Calculated properties

r²SCAN+SOC predicts that TaMo7 (P4/mmm, tetragonal) has a density of states within about 0.2 eV of the Fermi level of 0.482 states/eV per atom.

DFT-r2SCAN gives FeNb2S4 (P-3m1) a mean spins with what they induce (Fe) of 3.49 μB.

r²SCAN with HSE06 band edges gives a Ba vacancy defect (Vac_{Ba}) in tetragonal BaO2 (I4/mmm, tetragonal) (in equilibrium with the host's decomposition products) (remark: further charges may be stable) a formation energy with Fermi level at valence band top (charge -2) of 4.80 eV.

DFT-r2SCAN gives La2PdIn3 (Pmm2) a reflectance (450 nm) of 46 %, a reflectance (550 nm) of 51 %, a reflectance (633 nm) of 51 % and a reflectance (650 nm) of 52 %.

rev-vdW-DF2 gives Ti3S2Se4 (P-3m1, trigonal) a formation energy of -1.3 eV per atom.

r²SCAN + spin-orbit coupling predicts that electron carriers in TlAlSe2 (I4/mcm, tetragonal) (remark: The undoped crystal's own electrons and holes change the coefficient by 10 μV/K or more up to 10¹⁸ per cm³ at 900 K, and the second set's often at heavier doping and lower temperature too. Those values hang on the gap, and on giving electrons and holes the same relaxation time. r2SCAN usually makes a gap too narrow. HSE06 gives these bands a gap of 0.79 eV) has a Seebeck coefficient at 600 K (doping 1e+18 per cm³) of -442 μV/K, a Seebeck coefficient at 600 K (doping 1e+19 per cm³) of -255 μV/K and a Seebeck coefficient at 600 K (doping 1e+20 per cm³) of -105 μV/K.

DFT-r2SCAN gives Ge diffusing interstitially in LiTaO3 (R3c, rhombohedral) (rhombohedral, q = +4) a migration barrier (in all three dimensions) of 2.98 eV.

DFT-PBEsol predicts that Cu3NbS4 (I-42m) has a calculated band gap of 0.4 eV.

DFT-r2SCAN gives a random substitutional alloy of Co0.5Ga0.5Pt3 (Pm-3m, cubic) a mixing energy of 17.2 meV/atom, an interaction parameter of 0.275 eV per shared site, a net spin moment of 0.42 μB/atom, a density of 18.3 g/cm³ and a volume above Vegard's law of 0.2 %.

r²SCAN+U predicts that low-temperature NaTiSi2O6 pyroxene has a bulk modulus of 118 GPa. When NaTiSi2O6 (C2/c) is measured, the bulk modulus is 115.9 GPa (single crystal, high-pressure single-crystal X-ray diffraction).

DFT-r2SCAN gives RbKReH9 (Pnma, orthorhombic) a quadrupole coupling size (K) of 0.489 MHz, a highest NQR line (K) of 0.244 MHz, a field gradient Vzz (Re) of -3.05 ×10²¹ V/m², a field gradient's asymmetry (Re) of 0.41, a quadrupole coupling size (Re) of 143 MHz and a highest NQR line (Re) of 41.6 MHz.

DFT-r2SCAN predicts that Y3Au2In(100) (P4/mmm, tetragonal) (top layer a half-occupied layer of Au2In, then 3 Y) has a surface energy of 1.3 J/m².

r²SCAN with HSE06 band edges predicts that a Sb vacancy defect (Vac_{Sb}) in half-Heusler ScNiSb (under the most favorable growth conditions for the defect) has a formation energy with Fermi level at valence band top (charge +1) of 3.15 eV.

DFT-r2SCAN predicts that CoRh3Ir4 (C2/m, monoclinic) has a field gradient Vzz (Co) of -4.39 ×10²¹ V/m², a field gradient's asymmetry (Co) of 0.50, a quadrupole coupling size (Co) of 44.6 MHz and a highest NQR line (Co) of 9.30 MHz.

DFT-r2SCAN gives La2Pd3InSn4 (P-4m2) a states at the Fermi level per eV per atom of its element (La 5d) of 0.53, a states at the Fermi level per eV per atom of its element (La 4f) of 0.10, a states at the Fermi level per eV per atom of its element (Pd 4d) of 0.19, a states at the Fermi level per eV per atom of its element (In 5s) of 0.039, a states at the Fermi level per eV per atom of its element (In 5p) of 0.14 and a states at the Fermi level per eV per atom of its element (Sn 5s) of 0.041.

v2-sregTM predicts that NbCo3Al2 (P4/mmm, tetragonal) (at a pressure of 10 GPa) has a density of states within about 0.2 eV of the Fermi level of 0.462 states/eV per atom.

r²SCAN+U gives α-Ni2SiO4 a rms displacement along one axis at 298 K (Ni) of 0.065 Å, a rms displacement along one axis at 298 K (Si) of 0.059 Å and a rms displacement along one axis at 298 K (O) of 0.071 Å.

r²SCAN+rVV10 with HSE06 band edges predicts that Fm-3m CsF(100) on I4/mmm Na2HgO2(001) has a valence offset (film less substrate) of -2.72 eV and a conduction offset (film less substrate) of 1.83 eV.

r²SCAN+rVV10 gives TlSnAsTe3 (P2_1/m, monoclinic) an electrons per atom (filled shells, Tl 6s) of 1.9, a band centre from the Fermi level (filled shells, Tl 6s) of -5.37 eV, an electrons per atom (filled shells, Tl 6p) of 1.2, a band centre from the Fermi level (filled shells, Tl 6p) of -4.40 eV, an electrons per atom (filled shells, Sn 5s) of 1.8 and a band centre from the Fermi level (filled shells, Sn 5s) of -6.21 eV.

r²SCAN+rVV10 predicts that C9H5N (P-1, triclinic) has a mean Bader charge (C) of 0.07 e and a mean Bader charge (N) of -1.30 e.

HSE06 + spin-orbit coupling gives the GaN/Al0.875Ga0.125N interface on GaN(0001) (remark: this method failed a lab check: barrier for holes) a hole barrier from the first layer into the second of 0.466 eV.

DFT-HSE06 predicts that RbNaHfBr6 (P-31c, trigonal) has a calculated least direct gap of 4.73 eV, a calculated band gap with spin-orbit coupling of 4.57 eV and a calculated least direct gap with spin-orbit coupling of 4.57 eV.

r²SCAN+D3(BJ)-ATM gives Ti6PdPt (Pm-3, cubic) ((110) biaxial strain, ε = +2.25%) a volume of 16 Å³ per atom.

DFT-PBEsol predicts that V2SnO6 (P-31m, trigonal) (magnetic ordering: ferromagnetic) has a density of states within about 0.4 eV of the Fermi level of 0.497 states/eV per atom, a spin polarisation near the Fermi level of 61.60 % and a largest spin moment on one atom of 0.680 μB.